{"compound": "CaRhSb2 (calcium rhodium antimonide)", "space_group": "P4/nmm", "method": "DFT-r2SCAN", "interband ε2 (0.5 eV)": 32, "interband ε2 (0.75 eV)": 27, "interband ε2 (1 eV)": 40, "interband ε2 (1.25 eV)": 22, "interband ε2 (1.5 eV)": 14, "interband ε2 (2 eV)": 16}
{"compound": "Cs2HgPdF6", "space_group": "I4/mmm", "method": "DFT-r2SCAN", "energy above hull [meV/atom]": 12, "cohesive energy [eV/atom]": 3.28, "density [g/cm³]": 5.90, "formation energy with spin-orbit coupling [eV/atom]": -2.159}
{"compound": "Ti3NbMn2", "space_group": "P4/mmm", "method": "DFT-r2SCAN", "electrons per atom (filled shells, Ti 3d)": 2.9, "band centre from the Fermi level (filled shells, Ti 3d) [eV]": -1.64, "electrons per atom (filled shells, Nb 4d)": 4.5, "band centre from the Fermi level (filled shells, Nb 4d) [eV]": -1.62, "electrons per atom (filled shells, Mn 3d)": 6.0, "band centre from the Fermi level (filled shells, Mn 3d) [eV]": -1.62}
{"compound": "C9H5ClCrO3", "space_group": "P212121", "method": "r2SCAN+rVV10", "energy of formation [eV per atom]": -0.30}
{"compound": "Zr6SnO2F22", "space_group": "P63mc", "method": "DFT-r2SCAN", "energy of formation [eV per atom]": -3.86}
{"compound": "CdSiAsP", "space_group": "Cc", "method": "DFT-r2SCAN", "highest phonon frequency [cm-1]": 490, "highest longitudinal phonon frequency at gamma [cm-1]": 490, "mean phonon frequency [cm-1]": 229, "Debye temperature of the mean phonon frequency [K]": 440, "widest phonon gap [cm-1]": 70, "zero point energy [meV/atom]": 42.7}
{"compound": "Y4GeTe4", "space_group": "C2/m", "method": "r2SCAN+rVV10", "shear modulus [GPa]": 31.8, "Young's modulus [GPa]": 77.2, "Poisson ratio": 0.21, "density [g/cm³]": 5.56, "hydrostatic bulk modulus [GPa]": 44.8, "universal anisotropy index": 0.55}
{"compound": "intermetallic Hf3RuPd2", "space_group": "P4/mmm", "method": "DFT-r2SCAN", "plasma frequency [eV]": 4.27, "rms Fermi velocity [×10⁵ m/s]": 4.60, "resistivity times mean free path [×10⁻¹⁶ Ω m²]": 13.7, "lowest plasma frequency [eV]": 2.29, "highest plasma frequency [eV]": 4.98, "resistivity times mean free path along best axis [×10⁻¹⁶ Ω m²]": 10.3}
{"compound": "intermetallic Cr3Ir5", "space_group": "I4/mmm", "method": "DFT-r2SCAN", "resistivity times mean free path along worst axis [×10⁻¹⁶ Ω m²]": 23.7}
{"compound": "α-molybdenum disilicide(101) slab", "space_group": "I4/mmm", "system": "Si termination above Mo", "method": "DFT-r2SCAN", "outer atoms move out from slab middle (Si) [Å]": -0.17}
{"compound": "WCr2Si6", "space_group": "C222", "method": "DFT-HSE06", "calculated band gap [eV]": 1.14}
{"compound": "YRuGaSb3 (yttrium ruthenium gallium antimonide)", "space_group": "P4/nmm", "method": "r2SCAN+rVV10", "volume [Å³ per atom]": 22.9}
{"compound": "Sc2FeAuC", "space_group": "P4/mmm", "method": "DFT-r2SCAN", "net moment [μB per atom]": 0.00}
{"compound": "RbSrMgBr5 (rubidium strontium magnesium bromide)", "space_group": "C2/c", "method": "r2SCAN+rVV10", "energy above hull [meV/atom]": 76, "cohesive energy [eV/atom]": 3.49, "density [g/cm³]": 3.32}
{"compound": "intermetallic Ti3V2Ga3", "space_group": "P63/mcm", "method": "DFT-r2SCAN", "energy of formation [eV per atom]": -0.45}
{"compound": "BiS2 (bismuth disulfide)", "space_group": "C2/m", "system": "electron transport", "method": "r2SCAN+SOC", "remark": "The undoped crystal's own electrons and holes change the coefficient by 10 μV/K or more up to 10¹⁸ per cm³ at 900 K, and the second set's often at heavier doping and lower temperature too. Those values hang on the gap, and on giving electrons and holes the same relaxation time. r2SCAN usually makes a gap too narrow. HSE06 gives these bands a gap of 1.23 eV", "Seebeck coefficient at 900 K (doping 1e+18 per cm³) [μV/K]": -369, "Seebeck coefficient at 900 K (doping 1e+19 per cm³) [μV/K]": -451, "Seebeck coefficient at 900 K (doping 1e+20 per cm³) [μV/K]": -270, "Seebeck coefficient at 900 K (doping 1e+21 per cm³) [μV/K]": -113}
{"compound": "intermetallic YAg2In2", "space_group": "I4/mmm", "method": "DFT-r2SCAN", "density of states within about 0.2 eV of the Fermi level [states/eV per atom]": 0.459}
{"compound": "SrHI (strontium hydride iodide)", "space_group": "P4/nmm", "system": "electron transport", "method": "r2SCAN+SOC", "highest power factor over relaxation time (with a coefficient of at least 100 microvolt per K, 600 K) [×10¹⁰ W/(m K² s)]": 28}
{"compound": "Ti5CN4", "space_group": "I4/mmm", "method": "PET-MAD-S 1.6 (machine-learned potential)", "remark": "without LO-TO splitting", "top optical phonon [cm⁻¹]": 603}
{"compound": "BaSrGe (barium strontium germanide)", "space_group": "Pnma", "system": "holes in the valence band", "method": "HSE06+SOC", "highest power factor over relaxation time (300 K) [×10¹⁰ W/(m K² s)]": 4.2}
{"compound": "FeGeAsO", "space_group": "P4/nmm", "method": "r2SCAN+rVV10", "remark": "elastically unstable", "density [g/cm³]": 4.84}
{"compound": "Nd2HgO4 (neodymium mercury oxide)", "space_group": "C2/m", "system": "holes in the valence band", "method": "r2SCAN+SOC", "Seebeck coefficient at 900 K (doping 1e+18 per cm³) [μV/K]": 833, "Seebeck coefficient at 900 K (doping 1e+19 per cm³) [μV/K]": 635, "Seebeck coefficient at 900 K (doping 1e+20 per cm³) [μV/K]": 437, "Seebeck coefficient at 900 K (doping 1e+21 per cm³) [μV/K]": 238}
{"compound": "intermetallic MoCu3", "space_group": "Fm-3m", "method": "DFT-r2SCAN", "remark": "without LO-TO splitting", "top optical phonon [cm⁻¹]": 231}
{"compound": "Nb2Pd3Se8 (niobium palladium selenide)", "space_group": "Pbam", "system": "Pd_Nb", "method": "r2SCAN with HSE06 band edges", "emission width at 300 K (hole capture at charge -1) [eV]": 0.16}
{"compound": "Fe5GeSi2(111) slab", "space_group": "Cmcm", "method": "DFT-r2SCAN", "work function [eV]": 4.47}
{"compound": "AgTi3Se6 (silver titanium selenide)", "space_group": "P-31m", "method": "HSEsol", "remark": "the magnetic order is undecided", "largest atomic moment [μB]": 0.13, "magnetisation [T]": 0.00, "lead of parallel spins over the best other order [meV per magnetic atom]": -1}
{"compound": "open-framework silicon (Si24)", "space_group": "Cmcm", "method": "DFT (LDA)", "volume [Å³ per atom]": 21.1, "experiment": "Si (Fd-3m): volume = 20.02 Å³/atom (diffraction)"}
{"compound": "BaAl2O4 (barium aluminate)", "space_group": "P6322", "system": "+1.2% [0001] uniaxial strain", "method": "MS2", "mean electron mass [electron masses]": 0.45}
{"compound": "P4/mmm CoPt(100) on Fm-3m ZrO2(110)", "method": "r2SCAN+rVV10", "shortest distance across [Å]": 1.93, "interface dipole [eV]": 1.31}
{"compound": "Sc2VFe3", "space_group": "P63/mmc", "method": "DFT-r2SCAN", "colour CIELAB (L*)": 78, "colour CIELAB (a*)": 1, "colour CIELAB (b*)": 3, "colour CIELAB (C*)": 3}
{"compound": "PtIn6Ge2O9", "space_group": "Fm-3m", "system": "Pt_Ge, Δμ at the growth limit of lowest defect ΔH_f", "method": "r2SCAN with HSE06 band edges", "formation energy with Fermi level in mid gap [eV]": 6.41}
{"compound": "TaFe2", "space_group": "P63/mmc", "system": "double counting: fixed, bands: pbesol, kelvin: 600", "method": "PBEsol+DMFT at 600 K with a fixed double counting", "magnetic ions' share of the states at the poorer edge of the gap by DMFT, taken as 0 if there is no gap or a wide band sets it [%]": 0.00}